Simulation summary

## Sr3SbBO3 [P6_3/mmc, #194], substitutional F on the O site
r2SCAN with HSE06 band edges results
number of unpaired electrons in the +1 charge state: 0.00
number of unpaired electrons in the 0 charge state: 1
number of unpaired electrons in the -1 charge state: 0.00

## Mn4VFeGe2N2 [I422, #97]
r2SCAN meta-GGA results
remark: doubtful
electronic DOS in a window of about ±0.2 eV centered on the Fermi energy: 0.673 states/eV per atom
electron spin polarization in an energy window around EF: -13.56 %
maximum site-projected spin moment: 2.476 μ_B

## HgGeSe [Pmn2_1, #31]
r2SCAN+rVV10 results
energy above the ground-state hull: 83 meV per atom
cohesive energy of the solid: 2.59 eV per atom
density ρ: 7.41 g/cm^3
E_form (SOC): -0.064 eV per atom

## CrSnO4 [C2/m, #12]
r2SCAN+U results
shear modulus of elasticity: 106 GPa
E: 272 GPa
Poisson's ratio (μ): 0.29
density ρ: 5.99 g/cm^3
bulk modulus: 207 GPa
AU: 2.0

## Sr5As4 [Cmce, #64], n-type carriers
HSE06+SOC results
thermopower S with 1e+18 carriers/cm³ at 900 K: -466 uV/K
thermopower S with 1e+19 carriers/cm³ at 900 K: -557 uV/K
thermopower S with 1e+20 carriers/cm³ at 900 K: -364 uV/K
thermopower S with 1e+21 carriers/cm³ at 900 K: -164 uV/K

## fcc Cu
DFT-LDA results
atomic volume: 11 Å³ per atom
measured: volume = 11.58 Å³/atom (diffraction)

## Sc2MnCuGa4 [Amm2, #38]
SevenNet-l3i5 (machine-learned potential) results
atomic volume: 16 Å³ per atom

## TaRuPd2 [P4/mmm, #123]
r2SCAN meta-GGA results
magnitude of e²qQ/h at the Ru site: 57.5 MHz
highest zero-field quadrupole resonance frequency of the Ru nuclei: 17.3 MHz
principal EFG component Vzz at the Pd site: -4.17 ×10²¹ V/m²
EFG asymmetry parameter η at the Pd site: 0.36
magnitude of e²qQ/h at the Pd site: 66.5 MHz
highest zero-field quadrupole resonance frequency of the Pd nuclei: 19.5 MHz

## cubic ZrO2 (111) (distorted by relaxation) on a graphene substrate
r2SCAN+rVV10 results
remark: this method missed its lab check
bulk static dielectric constant of the film material along the film normal: 37.8
bulk high-frequency dielectric constant of the film material along the film normal: 5.33

## Ag2InBS4 [I-4, #82], substitutional Sn on the In site, under the most favorable growth conditions for the defect
r2SCAN with HSE06 band edges results
remark: further charges may be stable
defect formation energy of the +1 charge state for EF at the valence band edge: -0.52 eV
defect formation energy of the 0 charge state for EF at the valence band edge: 0.97 eV
defect formation energy of the -1 charge state for EF at the valence band edge: 2.42 eV

## Co3H [P6_3/mmc, #194]
r2SCAN meta-GGA results
max. atomic moment: 2.00 μ_B
volume magnetization μ0M: 1.74 T
absolute value of the spin polarization at EF: 59 %
energy by which FM order is favored over the best competing order: 147 meV per magnetic atom

## UAsS [P4/nmm, #129]
HSE06 hybrid DFT results
calculated band gap: 0.0 eV
measured: band gap = 0 eV (a metal, no gap)

## cotunnite-type CaH2, 300 K
r2SCAN meta-GGA results
ω at 50% κph accumulation (100 nm grains): 143 cm⁻¹
ω at 90% κph accumulation (100 nm grains): 217 cm⁻¹

## Y2Cr2C3 [C2/m, #12]
r2SCAN meta-GGA results
density of states at the Fermi level: 0.41 per eV per atom

## Ti2TaS6 [C2/m, #12]
r2SCAN+rVV10 results
shear modulus of elasticity: 23.9 GPa
E: 60.5 GPa
Poisson's ratio (μ): 0.27
density ρ: 4.36 g/cm^3
bulk modulus: 34.1 GPa
AU: 11

## In4As3P [Pmm2, #25], holes in the valence band
HSE06+SOC results
thermopower S with 1e+18 carriers/cm³ at 300 K: 438 uV/K
thermopower S with 1e+19 carriers/cm³ at 300 K: 250 uV/K
thermopower S with 1e+20 carriers/cm³ at 300 K: 104 uV/K
thermopower S with 1e+21 carriers/cm³ at 300 K: 37 uV/K

## Na2MnGe2Se6 [I4/mcm, #140], 300 K
r2SCAN+rVV10 results
median free path ℓ of the phonons that carry heat: 19 nm
median vg (heat carriers): 1.7 km/s
median τph (heat carriers): 8.8 ps

## CsAsSe2 [Pbca, #61]
r2SCAN meta-GGA results
non-SOC r2SCAN band gap: 1.58 eV

## wolframite InTaO4 [P2/c], Mo substituting for Ta, 1 in 4
DFT (PBEsol) results
substitution energy: 3.9 eV

## Be2Ge2AsP3 [C2]
r2SCAN meta-GGA results
strongest IR peak position: 594 cm⁻¹
integrated intensity of the strongest infrared absorption band: 423 km/mol
combined IR intensity of all vibrational modes: 1708 km/mol
highest polar longitudinal optical phonon frequency: 607 cm⁻¹

## CdTl2GePo4 [I-42m, #121]
HSE06 hybrid DFT results
calculated minimum direct band gap: 0.32 eV
calculated band gap including spin-orbit coupling: 0.00 eV

## Rb2CdP2Se6 [P2_1/c, #14]
r2SCAN+rVV10 results
average partial charge on rubidium by Bader partitioning: 0.84 e
average partial charge on cadmium by Bader partitioning: 0.88 e
average partial charge on phosphorus by Bader partitioning: 0.43 e
average partial charge on selenium by Bader partitioning: -0.57 e

## Ga(010) on Ti-ended TiB2(0001) (aluminium diboride structure)
r2SCAN+rVV10 results
reversible work per unit area to separate the interface into two free surfaces: 3.86 J m⁻²
contact angle: 0 °
interfacial separation: 2.10 Å

## TiTaTc2 [Fm-3m, #225]
r2SCAN meta-GGA results
shear modulus of elasticity: 106 GPa
E: 277 GPa

## Sc3CuAg2 [P4/mmm, #123]
r2SCAN meta-GGA results
Fermi-level DOS projected onto Sc 3d orbitals (per eV per Sc atom): 0.86
Fermi-level DOS projected onto Cu 3d orbitals (per eV per Cu atom): 0.11
Fermi-level DOS projected onto Ag 4d orbitals (per eV per Ag atom): 0.060

## BaAgTe2 [P4/nmm]
HSE06 hybrid DFT results
calculated band gap: 0.0 eV

## Ge5Si11 [Cm, #8], substitutional As on the Ge site, 2a (0.87, 0, 0.06)
HSE06 hybrid DFT results
(0/+) CTL above the VBM: 1.02 eV
(0/+) CTL below the CBM: 0.03 eV

## Dy3Pt2Ga9 [Immm, #71]
r2SCAN meta-GGA results
plasma frequency: 3.94 eV
rms electron group velocity at EF: 6.19 ×10⁵ m/s
resistivity–mean free path product (ρλ): 21.2 ×10⁻¹⁶ Ω m²
minimum plasma frequency: 2.77 eV
maximum Drude plasma frequency: 4.53 eV
resistivity × MFP along the best axis: 16.2 ×10⁻¹⁶ Ω m²

## Na2CePrS4 [P2/m, #10]
r2SCAN shifted to the HSE06 gap results
RI (589 nm, ⊥ bc plane): 2.05
refractive index nb at 589 nm: 2.17
c-axis refractive index at 589 nm: 2.18

## InBr3 [R-3, #148], vacant In site
r2SCAN+rVV10 with HSE06 band edges results
(0/+) CTL above the VBM: 1.21 eV
(0/+) CTL below the CBM: 2.59 eV
(3-/2-) CTL above the VBM: 2.89 eV
(3-/2-) CTL below the CBM: 0.91 eV

## MgNiCuZn [F-43m, #216], 10 GPa
DFT (PBEsol) results
frequency of the lowest Γ-point optical mode (negative values denote imaginary frequencies): 167.9 cm⁻¹

## stannite-type Cu2ZnSnSe4
HSE06 hybrid DFT results
E_form: -0.5 eV per atom
measured: Cu2ZnSnSe4 (I-4): formation enthalpy = -391.91 kJ/mol (298 K, calorimetry from elements)